DFT results

AgF₆GaIn₂ in P-3m1 / GGA-PBEsol / C33: 59.11 GPa / C44: 1.68 GPa / Poisson's ratio (Voigt–Reuss–Hill average): 0.215
siderite (iron(II) carbonate) / LAK / C33: 141 GPa / C44: 41.9 GPa / C66: 52.6 GPa [measured: C33 = 125 GPa (by Brillouin spectroscopy), C44 = 41 GPa (by Brillouin spectroscopy), C66 = 59 GPa (give or take 3, by Brillouin spectroscopy)]